Simulation summary

Within PET-OMAD-S (machine-learned potential), alpha-CsCl in Pm-3m (at 3 GPa) is found to have a mean linear thermal expansion coefficient at 300 K of 26.42 10⁻⁶/K, a mean Grüneisen parameter at 300 K of 1.914, a heat capacity at constant pressure at 300 K of 50.96 J/(mol K) and an entropy at 298.15 K of 90.44 J/(mol K). Measurements on CsCl (Pm-3m) at ambient pressure find a linear thermal expansion coefficient of 46.3 10⁻⁶/K (293 K), a Grüneisen parameter of 2.04, a heat capacity of 52.5 J/(mol K) (298.15 K) and a standard entropy of 101 J/(mol K) (298.15 K, evaluated compilation). Within PBEsol, B3 ZnO is found to have a mean linear thermal expansion coefficient at 300 K of 3.352 10⁻⁶/K, a mean Grüneisen parameter at 300 K of 0.519, a heat capacity at constant pressure at 300 K of 40.24 J/(mol K) and an entropy at 298.15 K of 45.22 J/(mol K). Measurements on ZnO (P63mc) find a linear thermal expansion coefficient of 4 10⁻⁶/K (average coefficient) and a Grüneisen parameter of 0.81. Measurements on ZnO (hexagonal, P63mc) find a standard entropy of 44 J/(mol K). Measurements on ZnO (wurtzite, P63mc) find a heat capacity of 40.2 J/(mol K) (298 K).